{"compound": "tetragonal LaAg2Al2 intermetallic", "space_group": "I4/mmm, no. 139", "method": "LAK", "DOS within ~0.2 eV of EF [states/eV per atom]": 0.544}
{"compound": "trigonal AuPd2Sn intermetallic", "space_group": "P3m1, no. 156", "system": "constrained to the AuAg2Sn lattice", "method": "r²SCAN", "DOS within ~0.2 eV of EF [states/eV per atom]": 0.586, "Fermi velocity averaged over the Fermi surface [10⁵ m/s]": 4.676, "Drude plasma energy ħω_p averaged over directions [eV]": 5.281, "ħω_p,ab [eV]": 5.639, "ωp ∥ c [eV]": 4.481, "product of resistivity and electron mean free path, averaged over directions [10⁻¹⁶ Ω m²]": 12.07}
{"compound": "cubic Mg3Ca intermetallic", "space_group": "Pm-3m, no. 221", "method": "WC", "DOS within ~0.2 eV of EF [states/eV per atom]": 0.619, "Fermi velocity averaged over the Fermi surface [10⁵ m/s]": 7.221}
{"compound": "tetragonal Np2Ni2In intermetallic", "space_group": "P4/mbm, no. 127", "method": "r²SCAN", "remark": "not the ground state", "DOS within ~0.2 eV of EF [states/eV per atom]": 1.048, "spin polarization P close to the Fermi level [%]": 44.34, "maximum local spin moment [μ_B]": 3.666}
{"compound": "hexagonal palladium gallium oxide PdGaO2", "space_group": "P63/mmc, no. 194", "method": "HSE", "DOS within ~0.2 eV of EF [states/eV per atom]": 0.080}
{"compound": "rhombohedral Co3NiGeSi3", "space_group": "R3, no. 146", "method": "optB86b-vdW", "DOS within ~0.2 eV of EF [states/eV per atom]": 0.394}
{"compound": "CdPbPSb", "space_group": "I212121", "system": "on the lattice of CdPbAsSb", "method": "DFT-LDA", "DOS within ~0.2 eV of EF [states/eV per atom]": 0.136}
{"compound": "orthorhombic Ru2NiAl3 intermetallic", "space_group": "Cmmm, no. 65", "system": "constrained to the Ru2PtAl3 lattice", "method": "DFT-LDA", "DOS within ~0.2 eV of EF [states/eV per atom]": 0.288}
{"compound": "trigonal TiVSTe3", "space_group": "P3m1, no. 156", "system": "constrained to the TiTaSTe3 lattice", "method": "rVV10", "DOS within ~0.2 eV of EF [states/eV per atom]": 0.662, "spin polarization P close to the Fermi level [%]": 50.92, "maximum local spin moment [μ_B]": 1.334}
{"compound": "rhombohedral iron nitride Fe3N2", "space_group": "R-3c, no. 167", "system": "FM configuration", "method": "PBEsol+SOC", "DOS within ~0.2 eV of EF [states/eV per atom]": 1.020, "maximum local spin moment [μ_B]": 0.458, "largest orbital moment magnitude on any atom [μ_B]": 0.002}
{"compound": "orthorhombic Co6Pd2FeNi intermetallic", "space_group": "Amm2, no. 38", "method": "GGA-PBEsol", "DOS within ~0.2 eV of EF [states/eV per atom]": 0.868, "spin polarization P close to the Fermi level [%]": -63.89, "maximum local spin moment [μ_B]": 2.751}
{"compound": "rhombohedral Ca4RhAg3 intermetallic", "space_group": "R-3m, no. 166", "system": "(10-10)-oriented surface, film thickness 5.8 Å", "method": "GGA-PBEsol", "DOS within ~0.2 eV of EF [states/eV per atom]": 0.519}
{"compound": "cubic MoMn2Al intermetallic", "space_group": "Fm-3m, no. 225", "method": "MS2", "remark": "doubtful", "DOS within ~0.2 eV of EF [states/eV per atom]": 0.503, "Fermi velocity averaged over the Fermi surface [10⁵ m/s]": 3.224, "spin polarization P close to the Fermi level [%]": 2.57, "maximum local spin moment [μ_B]": 3.089}
{"compound": "tetragonal PtLi8 intermetallic", "space_group": "I4/mmm, no. 139", "system": "-1.2% isotropic strain within the (001) plane", "method": "r²SCAN", "DOS within ~0.2 eV of EF [states/eV per atom]": 0.370}
{"compound": "IrCuAl2", "space_group": "Cmme", "system": "-1.6% uniaxial strain along [010]", "method": "HSE", "DOS within ~0.2 eV of EF [states/eV per atom]": 0.054, "strain energy [meV per atom]": 3.443, "applied uniaxial stress (σ > 0 for tension) [GPa]": -5.173}
{"compound": "rhombohedral Ti3TaC2N2", "space_group": "R-3m, no. 166", "method": "r²SCAN", "DOS within ~0.2 eV of EF [states/eV per atom]": 0.351}
{"compound": "tetragonal Ti4TaCo3 intermetallic", "space_group": "P4/mmm, no. 123", "method": "r²SCAN", "DOS within ~0.2 eV of EF [states/eV per atom]": 0.984}
{"compound": "hexagonal tantalum nitride Ta2N", "space_group": "P63/mmc, no. 194", "system": "constrained to the Re2N lattice", "method": "r²SCAN+rVV10", "DOS within ~0.2 eV of EF [states/eV per atom]": 0.403}
{"compound": "Co2Pd3Ni4", "space_group": "C2/m", "system": "(001) surface, 11.0 Å film", "method": "r²SCAN", "DOS within ~0.2 eV of EF [states/eV per atom]": 1.003, "spin polarization P close to the Fermi level [%]": -75.54, "maximum local spin moment [μ_B]": 2.246}
{"compound": "CrPt3", "space_group": "P63/mmc", "lab value": "CrPt3 (Pm-3m): ordered moment 2.88 μB (for Cr, polarized neutron diffraction)", "method": "GGA-PBEsol", "DOS within ~0.2 eV of EF [states/eV per atom]": 1.398, "spin polarization P close to the Fermi level [%]": 60.82, "maximum local spin moment [μ_B]": 2.369}
{"compound": "tetragonal FeRhPt intermetallic", "space_group": "P4/nmm, no. 129", "method": "DFT-LDA", "DOS within ~0.2 eV of EF [states/eV per atom]": 1.144, "spin polarization P close to the Fermi level [%]": 12.84, "maximum local spin moment [μ_B]": 2.490, "MAE (positive for easy axis) [meV per atom]": 0.129, "volumetric magnetocrystalline anisotropy Kmc (positive for easy axis, negative for easy plane) [MJ/m³]": 1.547, "local orbital moment on the most magnetic species [μ_B]": 0.082}
{"compound": "trigonal strontium aluminum silicide SrAlSi2", "space_group": "P-3m1, no. 164", "system": "constrained to the LaAlSi2 lattice", "method": "GGA-PBEsol", "remark": "doubtful: this method may have relaxed the cell to another structure than the given one", "DOS within ~0.2 eV of EF [states/eV per atom]": 0.308}
{"compound": "cubic Y2PdGa intermetallic", "space_group": "Fm-3m, no. 225", "system": "(1 1 0)-oriented surface, film thickness 9.9 Å", "method": "r²SCAN+D3(BJ)-ATM", "DOS within ~0.2 eV of EF [states/eV per atom]": 0.476}
{"compound": "orthorhombic indium selenide In3Se", "space_group": "Imm2, no. 44", "method": "r²SCAN", "DOS within ~0.2 eV of EF [states/eV per atom]": 0.312, "Fermi velocity averaged over the Fermi surface [10⁵ m/s]": 9.212}